With a Pourbaix diagram (r²SCAN, with tabulated energies of ions and oxides), we obtain for orthorhombic Zr₂Co₂Ga₃Al₇ (space group Pma2) (pH: 7) an energy above the Pourbaix hull at pH = 7 and E = 0 V of 2.96 eV atom⁻¹, a fraction of atoms, not counting oxygen and hydrogen, that pass into solution or the gas phase at pH 7 and a potential of 0 V of 14 % and a volume ratio of oxygen-containing solid products to the parent phase at pH 7 and 0 V of 2.2.